DFT results

Crystal; Space group; System; Theory; Remark; Volume [Å³ per atom]; measured
C34H42Si4; P-1; -; r2SCAN+rVV10; -; 10.3; -
LiSmGe; P-62m; -; r2SCAN meta-GGA; -; 21.6; -
perovskite BaSnO3; -; -; r2SCAN meta-GGA; -; 14.1; volume 13.87 Å³/atom (diffraction)
CrB-type YSi; Cmcm; -; r2SCAN meta-GGA; -; 21.7; -
KSeO4; P-1; -; r2SCAN meta-GGA; -; 17.1; -
PbBeF4; Pnma; -; r2SCAN+rVV10; -; 13.6; volume 12.91 Å³/atom (diffraction)
HfNi6Ge6; P6/mmm; -; r2SCAN meta-GGA; -; 13.2; -
Hg4SnTe4Se; Cm; -; PET-OMat-S+D3(BJ) (machine-learned potential); -; 34.9; -
RbKOsO2F4; Cm; at 16 GPa; HSE06 hybrid DFT; -; 12.5; -
Pt5Cu2Sn; Pbam; -; r2SCAN meta-GGA; -; 15.0; -
NiPt0.25Fe0.75; P4/mmm; random alloy; r2SCAN meta-GGA; -; 11.7; -
Na6BrCl5; C2/m; -; r2SCAN meta-GGA; -; 22.8; -
Rh4GeAs3; Pm; -; r2SCAN meta-GGA; -; 15.4; -
Fr2O2; Immm; -; r2SCAN+rVV10; -; 27.5; -
MoCrMn; Imma; -; r2SCAN meta-GGA; -; 13.0; -
CsLi2(SH)3; P2_1/m; -; r2SCAN meta-GGA; -; 19.6; -
C12H24N6O6S4; P-1; -; r2SCAN+rVV10; -; 9.6; -
Nb2Cr3Mo; R-3m; -; SevenNet-0 (machine-learned potential); -; 14.8; -
MnGeO3; Pbca; -; PBE+D3; D3 may have made this false; 12.3; volume 12.20 Å³/atom (diffraction)
CeVSb3; Pbcm; -; r2SCAN+rVV10; -; 25.1; -
V6AlGa; Pm-3; 1 + 1 superlattice; DFT (PBEsol); -; 13.4; -
Y6AuIn5; Cmmm; -; r2SCAN meta-GGA; -; 26.0; -
AgIn2F7; R-3m; -; SevenNet-0 (machine-learned potential); -; 14.0; -
Zr2VCo2Cu; C2/m; -; HSE06 hybrid DFT; -; 14.4; -
Rb2MoCl4Br2; I4/mmm; -; AM05; -; 31.0; -
Rb3ClBr2; P-3m1; -; HSE06 hybrid DFT; -; 40.5; -
Ag3PtCu2Al10; Amm2; -; MACE-MPA-0 (machine-learned potential); -; 15.6; -
HfTiS4; P2/m; -; r2SCAN+rVV10; -; 20.8; -
PbHg3Te4; Amm2; -; PET-OMat-S (machine-learned potential); -; 39.9; -
Mn3Co4Ge; P4/mmm; -; r2SCAN meta-GGA; -; 11.6; -
CaSc2Te4; I422; -; MS-B86bl; -; 35.5; -
Ti2WAl5; Pmm2; -; HSE06 hybrid DFT; -; 15.5; -